Simulation summary

Sc₅Sn₃Se (P6₃/mcm) by DFT-r2SCAN → reflectance (450 nm) 45 %, reflectance (550 nm) 49 %, reflectance (633 nm) 50 %, reflectance (650 nm) 50 %
La₆NiGe₂S₁₄ (P3) by DFT-r2SCAN → rms displacement at 298 K (S, c) 0.097 Å, rms displacement at 298 K (S, perpendicular to c) 0.096 Å
Cd₂SnGeAs₄ (I-4), (101) slab, terminated by Cd over As and Cd by r2SCAN+rVV10 → work function 3.28 eV
TiCoSb(110)/ZnSnP₂(110) interface by r2SCAN+rVV10 with HSE06 band edges → valence offset (film less substrate) 0.52 eV, conduction offset (film less substrate) 0.21 eV
Hf₅NbN₆ (R32), titanium incorporated on the hafnium sublattice (Ti_{Hf}) (site 2 of 2), 1 of 20 replaced by DFT-r2SCAN → density of states within about 0.4 eV of the Fermi level 0.281 states/eV per atom
Pd₂Pt₆B (Fm-3m) by DFT-r2SCAN → absorption of a small sphere in water (400 to 700 nm) 18 μm²/μm³, absorption of a small sphere in water (700 to 1350 nm) 2.9 μm²/μm³
CsRb₃Ag₂Sb₂ (Pm) by r2SCAN+rVV10 → mean Bader basin volume (Cs) 40.3 Å³, mean Bader basin volume (Rb) 31.5 Å³, mean Bader basin volume (Ag) 33.8 Å³, mean Bader basin volume (Sb) 50.4 Å³
Mg14MnAl (P-6m2) by DFT-r2SCAN → site moments (Mn) 4.28 μB
Fe3Zn10 (Fmm2) by DFT-r2SCAN → energy of formation -0.02 eV/atom
ZnMnRuO₆ (P4₂nm) by r2SCAN+U → shear modulus 79.1 GPa, Young's modulus 210 GPa, Poisson ratio 0.33, density 5.80 g/cm³, hydrostatic bulk modulus 203 GPa, universal anisotropy index 2.9
LiTl₂AgF₈ (P-1) by DFT-r2SCAN → field gradient Vzz (Ag) 5.76 ×10²¹ V/m², field gradient's asymmetry (Ag) 0.35
CoF3 (C222) by r2SCAN+U → energy above hull 23 meV/atom, density 3.49 g/cm³; vs measured: CoF3 (hexagonal, R-3c): density = 3.88 g/cm³
cotunnite-type tin(II) chloride by DFT-HSE06 → calculated smallest direct gap 4.265 eV; vs measured: band gap = 3.9 eV (300 K, diffuse reflectance)
monoclinic zirconium oxide, titanium–germanium complex (Ti_{Zr}–Ge_{Zr}) by DFT-HSE06 (remark: the host may rearrange around Ge_Zr–Ti_Zr(+2)) → binding energy (positive if they attract) (Ge_Zr(+1) + Ti_Zr(+1) → Ge_Zr–Ti_Zr(+2)) 0.31 eV
Ta₂NbS₄ (Pm) by DFT-PBEsol → volume 18.7 Å³/atom
Sc5In2Bi2 (Cmce) by r2SCAN+rVV10 → width of the hyperbolic range of photon energy 0.00 eV, chroma C* 1, lightness L* 70.8, redness a* 1, yellowness b* 0.0, least plasma energy over polarisations 0.79 eV
BaIrO₄ (P-1) by DFT-r2SCAN → bulk over shear modulus 2.85, longitudinal sound speed 3.84 km/s, transverse sound speed 1.88 km/s, mean sound speed 2.11 km/s, Debye temperature 247 K, minimum lattice thermal conductivity 0.65 W/(m K)
AgMg₂AlSe₄ (I-42m) by r2SCAN+rVV10 and r2SCAN → electron Frohlich coupling 0.508, electron polaron binding 20 meV, electron polaron mass 0.21 m_e, hole Frohlich coupling 1.60, hole polaron binding 64 meV, hole polaron mass 2.5 m_e
Na₂TlAs (P2₁/m), (010) slab, 9.1 Å thick film by DFT-PBEsol → surface energy 0.41 J/m2
InCrF₃ (C2/m) by r2SCAN+U+rVV10 → bulk over shear modulus 2.27, longitudinal sound speed 3.13 km/s, transverse sound speed 1.65 km/s, mean sound speed 1.84 km/s, Debye temperature 221 K, minimum lattice thermal conductivity 0.58 W/(m K)
Ca2YAg2 (P4/mbm) by DFT-r2SCAN → electrons per atom (filled shells, Y 4d) 2.3, band centre from the Fermi level (filled shells, Y 4d) -1.13 eV, electrons per atom (filled shells, Ag 4d) 9.8, band centre from the Fermi level (filled shells, Ag 4d) -5.15 eV
chalcopyrite NaPN₂ (I-42d), mobile electrons by r2SCAN+SOC → Seebeck coefficient at 600 K (doping 1e+18 per cm³) -576 μV/K, Seebeck coefficient at 600 K (doping 1e+19 per cm³) -378 μV/K, Seebeck coefficient at 600 K (doping 1e+20 per cm³) -191 μV/K, Seebeck coefficient at 600 K (doping 1e+21 per cm³) -63 μV/K
LaMgAuP2 (P3m1), holes by HSE06+SOC → highest power factor over relaxation time (300 K) 5.8 ×10¹⁰ W/(m K² s), highest power factor over relaxation time (600 K) 16 ×10¹⁰ W/(m K² s), highest power factor over relaxation time (900 K) 28 ×10¹⁰ W/(m K² s)
Ba₄Ga₄Al (P4₂/n) by DFT-r2SCAN → field gradient Vzz (Ba) 13.1 ×10²¹ V/m², field gradient's asymmetry (Ba) 0.81, quadrupole coupling size (Ba) 75.0 MHz, highest NQR line (Ba) 41.4 MHz, field gradient Vzz (Ga) -3.94 ×10²¹ V/m², quadrupole coupling size (Ga) 16.3 MHz